Computed values

[HSE06@PBE] rubidium bromide (RbBr) in Fm3̄m, at the lattice parameters of RbI: calculated min. direct gap = 5.031 eV; vs lab value: unstrained RbBr (rock salt, Fm-3m): band gap = 7.2 eV (mostly low-temperature values)
[r2SCAN] B1 cesium fluoride, -1% equibiaxial strain in (001): calculated min. direct gap = 6.149 eV
[PBE] indium(I) bromide (InBr) in Cmcm: calculated min. direct gap = 1.387 eV; vs lab value: smallest direct gap = 2.33 eV (2 K, polarised reflection)
[HSE06@PBE] GeSiO₄ in P2₁/c: calculated min. direct gap = 4.553 eV
[PBE0@PBE] 4H-silicon carbide, +1% biaxial strain parallel to (101̄0), zero out-of-plane strain: calculated min. direct gap = 4.990 eV; vs lab value: unstrained SiC (3C, F-43m): smallest direct gap = 6.0 eV (298 K)
[r2SCAN] half-Heusler HfNiSn in F-43m, at 4 GPa: calculated min. direct gap = 1.366 eV
[PBE0] C in Fd-3m, +1.6% biaxial strain in the (001) plane: calculated min. direct gap = 7.310 eV; vs lab value: unstrained C (diamond, Fd-3m): smallest direct gap = 7.3 eV (Γ25'v to Γ15c)
[PBE0@PBE] GaAl3O6 in Pm: calculated min. direct gap = 5.476 eV; vs lab value: GaAl3O6 (alloy, R-3c): band gap = 7.88 eV (film, XPS energy-loss onset)